r²SCAN run on lautite (CuAsS) finished: average Bader volume per Cu atom = 14.1 Å³, average Bader volume per As atom = 21.3 Å³, average Bader volume per S atom = 22.4 Å³
r²SCAN run on PdAgZn6 (P-6m2) finished: formation energy from the elements = -0.2 eV/atom
r²SCAN run on NaCdZr2F11 (C2/m) finished: me* = 5.60 m₀
r²SCAN+rVV10 run on Na2NpGeTe4 (P2/m) finished: magnetic moment = 0.0 μB/atom
r²SCAN run on VRuRhGa (F-43m) finished: fractional change in magnetic moment per fractional change in volume = 1.64, bulk modulus under hydrostatic loading = 238 GPa
r²SCAN run on Mg6PtCu2 (Immm) finished: width of the hyperbolic region = 0.00 eV, interband ε2 averaged over 800–2500 nm = 62
evGW0@r²SCAN run on silver gallium oxide (AgGaO2) (C2/m) finished: calculated energy band gap = 2.2 eV [measured: AgGaO2 (3-layer polytype, R-3m): band gap 2.5 eV (powder, diffuse reflectance)]
HSE06 run on K3MgIr2O9 (P6_3/mmc) finished: magnitude of the largest Ir magnetic moment within atomic spheres = 0.86 μB, magnitude of the largest O magnetic moment within atomic spheres = 0.39 μB
r²SCAN+rVV10 run on tetragonal BaO2 (001) on a triclinic HfZrO4 (001) [baddeleyite (001)] substrate finished: ideal work of separation = 1.08 J m⁻², d_min (film–substrate) = 2.29 Å, interface dipole barrier = -1.88 eV
r²SCAN+rVV10 run on LiTlHPO3 (C2) finished: gravimetric heat capacity at constant volume (298 K) = 0.383 J/g·K
r²SCAN+D3(BJ) run on C28H16N2 (C2/c), pressurized to 6 GPa finished: volume = 8 Å³/atom [measured: C28H16N2 (C2/c) at ambient pressure: volume 10.38 Å³/atom (190 K, diffraction)]
r²SCAN run on Hf3ZrPd4Ge4 (Cm) finished: density of states within about 0.4 eV of the Fermi energy = 0.240 states/eV per atom
HSE06 run on K2PdTe2 (C2/m), neutral helium at an interstitial site, 35-site supercell finished: calculated max. energy gap near EF = 0.921 eV, calculated highest occupied to lowest unoccupied eigenvalue gap = 0.921 eV
HSE06 run on CoV2Se4 (C2/m), (20-1) surface, outermost layer Se, subsurface VSe, from the bulk band edges finished: CBM depth below vacuum = 4.6 eV
r²SCAN with HSE06 band edges run on amorphous HfO2 covered by NiSb (remark: a learned potential made the glass; doubtful) finished: p-type Schottky barrier height = 3.06 eV
Boltzmann equation in the hybrid HSE06 run on ScGaO3 (P6_3cm) finished: proportion of lattice thermal conductivity due to interband phonon tunnelling at 300 K (Boltzmann transport, HSE06) = 7.15 %, ratio of κL along the most conductive direction to that along the least conductive at 300 K (Boltzmann transport, HSE06) = 1.03, lattice contribution to the thermal conductivity at 300 K, minimized over direction (Boltzmann equation, HSE06 hybrid functional) = 11.75 W m⁻¹ K⁻¹, mode-averaged phonon linewidth normalized by frequency at 300 K with the HSE06 hybrid functional = 1.9 %, κl,avg (HSE06, T = 300 K) = 11.86 W m⁻¹ K⁻¹
r²SCAN+rVV10 run on C6H6CaCl2N2O (Pc) finished: mean net atomic charge of Ca from Bader analysis = 1.61 e, mean net atomic charge of C from Bader analysis = 0.43 e, mean net atomic charge of O from Bader analysis = -1.28 e, mean net atomic charge of N from Bader analysis = -1.34 e, mean net atomic charge of H from Bader analysis = 0.23 e, mean net atomic charge of Cl from Bader analysis = -0.80 e
r²SCAN run on KSi2BO6 (P212121) (remark: without LO-TO splitting) finished: highest Γ-point phonon frequency = 1174 cm⁻¹
r²SCAN run on nitronium tetranitratoaurate (Au(NO2)(NO3)4) (P2_1/c), (111) surface finished: surface formation energy = 0.1 J m⁻²
HISS run on LaCoSb2 (P4/nmm), (100) surface, 6.5 Å film finished: largest atomic spin magnetic moment = 2.297 μB
r²SCAN+U run on Nd3FeO6 (Cmc2_1) finished: me* = 6.50 m₀
r²SCAN run on Gd2Hf2O5S2 (I4/mmm), temp. 300 K finished: cutoff frequency for 50% of the phonon heat transport in 100 nm grains = 73 cm⁻¹, cutoff frequency for 90% of the phonon heat transport in 100 nm grains = 261 cm⁻¹
r²SCAN+U run on NaCu2O2 (Pnma) finished: principal component of the electric field gradient at the sodium site = -1.12 ×10²¹ V/m², (Vxx − Vyy)/Vzz at the Na site = 0.74, unsigned quadrupole coupling constant (QCC) of Na = 2.81 MHz, position of the highest-frequency peak in the sodium NQR spectrum = 1.53 MHz
r²SCAN with HSE06 band edges run on Sr3Al2P4 (C2/c), interstitial Al finished: unpaired electron count at charge +3 = 0.00, unpaired electron count at charge +2 = 1, unpaired electron count at charge +1 = 0.00, unpaired electron count at charge 0 = 1, unpaired electron count at charge -1 = 0.00